{"formula": "W₃MoS₄O₄", "sg": "Pm, No. 6", "xc": "rVV10", "volume [Å³/atom]": 15}
{"formula": "Mg₁₄TiZn", "sg": "P6̄m2, No. 187", "xc": "r2SCAN", "volume [Å³/atom]": 22}
{"formula": "Ga₅AlB₂N₈", "sg": "P3m1, No. 156", "xc": "MACE-MPA-0 (machine-learned potential)", "volume [Å³/atom]": 10}
{"formula": "VFe₃B₄", "sg": "P2₁/m, No. 11", "xc": "r2SCAN", "volume [Å³/atom]": 8}
{"formula": "AgGaTe2", "sg": "I-42d", "case": "at 1 GPa", "xc": "MACE-MPA-0+D3(BJ) (machine-learned potential)", "volume [Å³/atom]": 30, "experimental value": "AgGaTe2 (I-42d) at ambient pressure: volume = 29.51 Å³/atom (diffraction)"}
{"formula": "Ta₂WAl", "sg": "P4/mmm, No. 123", "xc": "PET-OMat-S (machine-learned potential)", "volume [Å³/atom]": 17}
{"formula": "SrYSc₂Si₂S₂", "sg": "Pmmn, No. 59", "xc": "r2SCAN", "volume [Å³/atom]": 21}
{"formula": "NaNbSb₂O₆", "sg": "Pa3̄, No. 205", "xc": "r2SCAN+U", "volume [Å³/atom]": 16}